Calculated properties

formula  symmetry  system  theory  remark  result  measured
CoBa3Sb2O9  P63/mmc, no. 194  -  r2SCAN+U  -  bulk-to-shear modulus ratio 2.46; longitudinal elastic wave velocity (vl) 5.18 km/s; speed of sound (transverse waves) 2.66 km/s; average speed of sound 2.98 km/s; Debye temperature θD 364 K; minimum phonon thermal conductivity 0.98 W/(m·K)  -
YLi2PO  P4/mmm, no. 123  -  r2SCAN shifted to the HSE06 gap  -  calculated absorption edge offset above Eg 0.00 eV; absorption threshold for vertical transitions at α = 10 μm⁻¹ 0.67 eV; linear absorption coefficient (direct transitions, 589 nm) 13 per μm; theoretical maximum power conversion efficiency of a 0.5 μm thick solar cell from direct absorption 17.5 %  -
HgBeGe2P4  I-4, no. 82  -  PBEsol  -  calculated band gap 0.79 eV  -
NaCrBr4  C2/m  -  r2SCAN+U+rVV10  -  energy above the ground-state hull 54 meV per atom; density ρ 4.07 g/cm^3  -
Rh3BaB2  P6/mmm, no. 191  -  r²SCAN  -  compression modulus 187 GPa  -
CoNi  Pnma  -  r²SCAN  -  compression modulus 225 GPa  -
Mn5V4Ti  P4/mmm, no. 123  -  r²SCAN  -  fractional change in magnetic moment per fractional change in volume 2.92; bulk modulus B 68.6 GPa  -
amorphous (Y2O3)0.37(HfO2)0.63  -  -  r2SCAN+rVV10  a learned potential made the glass; this method failed its lab check; its conductivities tend to be low  diffuson thermal conductivity (Allen-Feldman) at 300 K 0.844 W/(m·K); thermal diffusivity α at 300 K 0.352 mm²/s  -
Sn4AgAuPd2  P-3m1, no. 164  -  LDA (VWN)  -  density of states within about 0.2 eV of the Fermi energy 0.381 states/eV per atom  -
AgY2Mg  Amm2, no. 38  -  WC  -  density of states within about 0.2 eV of the Fermi energy 1.334 states/eV per atom; Fermi-surface average of vF 2.262 10⁵ m/s  -
Ir4VLa2Si3  P-4m2, no. 115  -  r²SCAN  -  fractional change in magnetic moment per fractional change in volume 2.85; bulk modulus B 171 GPa  -
AlNb4C3  P63/mmc, no. 194  -  B3LYP  -  lattice parameter along the a axis 3.164 angstrom; length of lattice vector c 24.273 angstrom  a = 3.13, c = 24.121 Å (powder, X-ray diffraction)
K2Co2S3O12  P212121, no. 19  -  r2SCAN+U  -  rate of change of the band gap with pressure -18.3 meV/GPa; calculated hydrostatic deformation potential of the gap (dE_g/dlnV) 1.12 eV; calculated hydrostatic deformation potential of the lowest direct gap (dE/d ln V) 1.12 eV; fractional change in magnetic moment per fractional change in volume 0.00; bulk modulus B 61.4 GPa  -
ZnGa2O4  R-3  -  r²SCAN  -  density ρ 4.86 g/cm^3; formation energy with respect to competing phases 54 meV per atom; cohesive energy (E_coh) 4.60 eV/atom  ZnGa2O4 (spinel, Fd-3m): density = 6.17 g/cm³ (single crystal)
MgSr6Ba2  Immm, no. 71  -  r²SCAN  -  volume 56.1 Å^3/atom  -
ScAu2Al  Fm-3m  -  r²SCAN  -  ħω_p (intraband, unscreened) 6.25 eV; energy of the lowest-lying plasmon 12.67 eV; −Re(ε)/Im(ε) at a wavelength of 633 nm 0.79; absorptance averaged over the solar spectrum in the opaque limit 36 %; daylight transmission at 10 nm thickness 37 %; mean interband ε″ (800–2500 nm) 26  -
GaAuSe2O8  C2/m, no. 12  -  HSE06  -  volume 16.0 Å^3/atom  -
CoLaSb2  P4/nmm, no. 129  -  WC  -  density of states within about 0.2 eV of the Fermi energy 0.600 states/eV per atom; spin polarisation in the vicinity of the Fermi level 10.64 %; largest on-site spin moment 0.859 Bohr magnetons  -
Cu7Mg6  R-3m, no. 166  -  r²SCAN  -  average QTAIM atomic volume of Mg 7.1 Å3; average QTAIM atomic volume of Cu 21.4 Å3  -
Zn2NaCsP2  P4mm, no. 99  -  HSE06  without LO-TO splitting  highest optical phonon frequency at Γ 300 cm-1  -
zirconium diphosphide (ZrP2)  Pnma, no. 62  -  r2SCAN with spin–orbit coupling  The undoped crystal's own electrons and holes change the coefficient by 10 μV/K or more up to 10²¹ per cm³ at 300 K, up to 10²¹ at 600 K and up to 10²¹ at 900 K, and the second set's often at heavier doping and lower temperature too. Those values, of which some even have their sign reversed, hang on the overlap, and on giving electrons and holes the same relaxation time. r2SCAN can close a real gap. HSE06 gives these bands no gap  intrinsic a-axis conductivity per unit relaxation time (σa/τ) at T = 300 K 140 ×10¹⁸ per Ω m s; intrinsic a-axis conductivity per unit relaxation time (σa/τ) at T = 600 K 130 ×10¹⁸ per Ω m s; intrinsic a-axis conductivity per unit relaxation time (σa/τ) at T = 900 K 130 ×10¹⁸ per Ω m s; intrinsic σ/τ along b at 300 K 120 ×10¹⁸ per Ω m s; intrinsic σ/τ along b at 600 K 120 ×10¹⁸ per Ω m s; intrinsic σ/τ along b at 900 K 130 ×10¹⁸ per Ω m s  -
V2TaHg2S6  P-1, no. 2  -  r2SCAN+rVV10  -  worst-axis ρ0λ 235 ×10⁻¹⁶ Ω m²; current spin polarization -35 %  -
BeFe4V2Si(113)  P4/mmm, no. 123  no spin  PBEsol  -  E_vac − EF 4.53 eV  -
Zn4SeS3F4  P1  -  r2SCAN+D3(BJ)  -  calculated band gap 2.23 eV  -
ZrCuAgTe3  C2/m, no. 12  -  HSE06 with spin–orbit coupling  -  electrical conductivity divided by relaxation time (undoped, third-best conducting axis, 300 K) 2.8e-05 ×10¹⁸ per Ω m s; electrical conductivity divided by relaxation time (undoped, third-best conducting axis, 600 K) 0.013 ×10¹⁸ per Ω m s; electrical conductivity divided by relaxation time (undoped, third-best conducting axis, 900 K) 0.13 ×10¹⁸ per Ω m s  -
Pd3W  I4/mmm, no. 139  +2% uniaxial strain along [110]  PET-OMAD-S (machine-learned potential)  -  strain energy Es 4.667 meV per atom; uniaxial stress σ (positive in tension) 4.856 GPa  -
TaTe3  P21/m  neutral Ta interstitial, 32-atom cell  rVV10  -  calculated HOMO-LUMO gap 0.000 eV  -
Ni3CuAl2  P4/mmm  (110) surface, 4.1 Å film  HISS  -  density of states within about 0.2 eV of the Fermi energy 0.368 states/eV per atom  -
SrBeC2O6  C2, no. 5  -  HSE06  -  calculated smallest direct band-gap energy Eg,dir 7.34 eV; density ρ 3.03 g/cm^3; formation energy with respect to competing phases 36 meV per atom  -
Ti2Hf3C3N2  R3m  neutral C vacancy (site 3 of 3), 40-atom cell, from the pure elements  BEEF-vdW  doubtful: it includes the strain energy of another functional's geometry  ΔEf 1.56 eV  -
SrTiO3  R-3c  holes  r2SCAN with spin–orbit coupling  -  S at carrier concentration 1e+18 cm⁻³ and T = 300 K 749 uV/K; S at carrier concentration 1e+19 cm⁻³ and T = 300 K 551 uV/K; S at carrier concentration 1e+20 cm⁻³ and T = 300 K 353 uV/K; S at carrier concentration 1e+21 cm⁻³ and T = 300 K 164 uV/K  -
Be2SiGeP3Sb  P1, no. 1  -  r²SCAN  -  formation energy -0.24 eV/atom  -